IGTO glass (Ga:In:Sn = 48:28:24) was studied in r2SCAN+rVV10 (remark: a learned potential made the glass), where its density equals 6.205 g/cm³, its Young's modulus equals 118 GPa, its avg. CN of cations equals 5.22, its mean bond length ⟨d⟩ equals 2.023 Å and its energy of formation ΔE_f equals -1.88 eV atom⁻¹.

Within r2SCAN+rVV10, RbMgZrSe₃ (P2₁/m, No. 11) is found to have a magnetic moment of 0.00 μB per atom.

LaHoPdSe₃ (P2₁/m, No. 11) was studied in r²SCAN (remark: 4f levels left out), where its energy above the convex hull equals 25 meV per atom and its density equals 7.40 g/cm³.

CsSr₂BiO₅ (Immm, No. 71) was studied in GW (G₀W₀@r2SCAN), where its computed direct gap E_g,dir equals 3.299 eV.

SrPtGe (P2₁3, No. 198) was studied in r²SCAN, where its ħω_max equals 31 meV.

Sr₂AsBr (R3̄m, No. 166) (+3.6% (0001) biaxial strain) was studied in r²SCAN, where its unit-cell parameter a equals 4.716 Å, its c-axis lattice parameter equals 21.53 Å, its density equals 3.964 g/cm³, its mean nearest-neighbour (NN) spacing equals 3.195 Å, its shortest bond length from Sr to its first coordination sphere equals 3.121 Å and its maximum first-shell bond length around strontium equals 3.417 Å.

Tl₂HgPaBr₆ (P1, No. 1) was studied in r2SCAN+rVV10, where its computed bandgap energy equals 1.16 eV.

BaPb₂Sc₄O₉ (R3̄m, No. 166) was studied in GGA-PBEsol, where its effective mass of electrons equals 0.36 m₀.

Within r²SCAN, La₂Fe (C2/m, No. 12) is found to have an atomic volume of 29.9 A^3/atom.

Within HSE, HgIrCl₆ (C2, No. 5) is found to have a computed E_g (direct) of 0.76 eV.

Within r2SCAN+U, Na₂SrWF₈ (Pmmm, No. 47) is found to have an atomic volume of 13.3 A^3/atom.

Within r2SCAN+U, BaCoTeO₅ (C2/c, No. 15) is found to have a shortest Te–O distance of 1.92 Å, a shortest Co–O distance of 1.97 Å and a shortest Ba–O distance of 2.64 Å.

Within HSE, TaSeS (R3m) is found to have a magnitude of the largest Ta magnetic moment within atomic spheres of 0.36 μ_B.

TiZn2 on InGaAs2(001) was studied in r2SCAN with HSE06 band edges (remark: this method failed its lab check), where its E_c − E_F at the interface equals -0.21 eV and its E_F − E_v at the interface equals 0.73 eV.

Within r²SCAN, DyOF (R-3m) is found to have a high-frequency dielectric constant ε_∞ of 3.26, a phonon contribution to the static permittivity of 8.99, a refr. index of 1.81, an optical birefringence of 0.060, a below-bandgap Fresnel reflectance of 0.083 and a high-frequency polarizability α_∞ of 4.01 Å³ per formula unit.

BaBeTh₂N₄ (Cmcm, No. 63) was studied in r²SCAN, where its principal EFG component V_zz at the Ba site equals 9.59 ×10²¹ V/m², its (V_xx − V_yy)/V_zz at the Ba site equals 0.85, its unsigned quadrupole coupling constant (QCC) of Ba equals 54.7 MHz, its highest Ba NQR frequency equals 30.5 MHz, its principal EFG component V_zz at the Be site equals -0.95 ×10²¹ V/m² and its (V_xx − V_yy)/V_zz at the Be site equals 0.22.

Within r2SCAN shifted to the HSE06 gap, SrP₃ (C2/m, No. 12) is found to have a computed absorption onset relative to the band gap of 0.29 eV, a photon energy hν at the 10 per micron onset of direct absorption of 2.32 eV, a linear absorption coefficient (direct transitions, 589 nm) of 4.8 per μm and a maximum theoretical PV efficiency for a 0.5-micrometer-thick absorber (direct absorption only) of 22.6 %.

BaTb₂ZnO₅ (Pnma, No. 62) was studied in r²SCAN, where its Δa/a (%) per 1% ΔV/V equals 0.32, its per cent change in b-axis length for a unit-cell volume change of 1 per cent equals 0.29 and its Δc/c_0 in percent at a ΔV/V_0 of 1% equals 0.40.

Within r²SCAN, Zn 2p core electrons in wurtz-kesterite copper zinc silicon sulfide (reference: zinc, in space group 194) is found to have a binding energy with respect to the top of the valence band of 1021.97 eV, a core-level shift of 0.17 eV, a core-level shift excluding final-state screening of -0.90 eV and a relaxation contribution to the binding energy shift of 1.06 eV.

KNbSe₂ (P6₃/mmc, No. 194) (temperature: 300) was studied in Boltzmann equation in the hybrid HSE06, where its direction-averaged lattice thermal conductivity κ_lat at room temperature from the HSE06 phonon BTE equals 8.22 W/(m K), its lattice contribution to the thermal conductivity at room temperature, minimized over direction (Boltzmann equation, HSE06 hybrid functional) equals 3.86 W/(m K), its ratio of largest to smallest principal lattice thermal conductivity at room temperature from the phonon Boltzmann equation at the HSE06 level equals 2.69, its average phonon linewidth-to-frequency ratio at room temperature from the Boltzmann transport equation with HSE06 equals 0.76 % and its proportion of lattice thermal conductivity due to interband phonon tunnelling at room temperature (Boltzmann transport, HSE06) equals 1.49 %.

Within PET-MAD-S 1.6+D3(BJ) (machine-learned potential), InS (Pnnm) is found to have an atomic volume of 23.9 A^3/atom. In the lab, InS (Pnnm) shows a volume of 23.29 Å³/atom (diffraction).

an amorphous solid of 70.0% TeO2, 20.0% WO3, 10.0% La2O3 by moles was studied in r2SCAN+rVV10 (remark: a learned potential made the glass), where its density equals 5.93 g/cm³.

krypton (Kr) (Fm3̄m, No. 225) (P = 6 GPa) was studied in r2SCAN+D3(BJ), where its E_onset (α = 10 μm⁻¹) equals 9.504 eV, its 589 nm reflectivity equals 5.864 %, its refractive index at a wavelength of 589 nm equals 1.639, its 589 nm extinction coefficient equals 0.000, its refractive index at a wavelength of 193 nm equals 1.781 and its 193 nm extinction coefficient equals 0.000. Experimentally, Kr (solid, Fm-3m) at ambient pressure has a refractive index of 1.367 (at 589 nm, 67 K).

Within HSE, a (111̄) slab of ordered In₀.₂₅Ga₀.₇₅N (Cm, No. 8) (InGaN₂ termination above Ga₂N₂, from the bulk band edges) is found to have an E_vac − E_VBM of 5.47 eV.